First-principles data

Calculations on C40 tungsten disilicide (+1.6% uniaxial deformation along [1-100]) with PET-MAD-S 1.6 (machine-learned potential) yield an average volume per atom of 13.4 Å^3/atom. In experiments on unstrained WSi2 (I4/mmm), the volume is 13.48 Å³/atom (diffraction).